When GaAlTeSe (space group P6$_{3}$mc) is calculated with r²SCAN+D4, the volume is 27.8 Å³/atom. When Cs$_{2}$TiF$_{2}$I$_{4}$ (space group C2/m) is calculated with PET-MAD-S 1.6 (machine-learned potential), the volume is 38.6 Å³/atom. Experiment gives Ni2MnIn (Fm-3m) a volume of 13.96 Å³/atom (diffraction). We ran revPBE on Ni$_{2}$MnIn (space group Fm$\bar{3}$m) and found that its volume is 14.3 Å³/atom. We ran MS0 on In$_{3}$AlP$_{3}$As (space group Amm2) and found that its volume is 25.1 Å³/atom. When SrZrNi$_{2}$Sb$_{2}$ (space group R3m) is calculated with PBEsol, the volume is 21.5 Å³/atom. We ran r2SCAN on VPt$_{2}$Al$_{3}$ (space group P$\bar{3}$m1) and found that its volume is 15.3 Å³/atom. When Ba$_{2}$ScInSe$_{5}$ (space group Cmc2$_{1}$) is calculated with r²SCAN+rVV10, the volume is 28.7 Å³/atom. When Ba4CuN3 (space group P2/m) is calculated with r2SCAN, the volume is 27.3 Å³/atom. When Lu$_{3}$O$_{4}$Br (space group Cmcm) is calculated with r2SCAN, the volume is 16.2 Å³/atom. We ran r2SCAN on ZrTi5Zn6 (space group Immm) and found that its volume is 15.8 Å³/atom. When AgCN (space group R3m) is calculated with r²SCAN+rVV10, the volume is 16.7 Å³/atom. We ran r2SCAN on Zr$_{5}$S$_{8}$ (space group C2/m) and found that its volume is 21.7 Å³/atom.